Computed values

Crystal  Space group  experimental value  Functional  Result
hexagonal diamond Si  P63/mmc  band gap 1.2 eV (4-layer polytype, optical transmission)  LAK  calculated band-gap energy 1.0 eV
Ca₂Pt₂Sb (calcium platinum antimonide)  C2/c  -  r²SCAN  average QTAIM atomic volume of Ca 13.7 Å³; average QTAIM atomic volume of Pt 27.8 Å³; average QTAIM atomic volume of Sb 28.6 Å³
Cu₂Ge (copper germanide)  P6̄2m  -  r²SCAN  ρλ figure of merit along the worst transport axis 13.3 ×10⁻¹⁶ Ω m²
BaAg₂S₂ (barium silver sulfide)  I4₁/amd  -  r2SCAN + SOC  valence-band spin splitting 0.00 meV; valence-band spin-splitting coefficient α 0.00 eV Å; spin splitting of the conduction band 0.00 meV; spin-splitting strength α in the conduction band 0.00 eV Å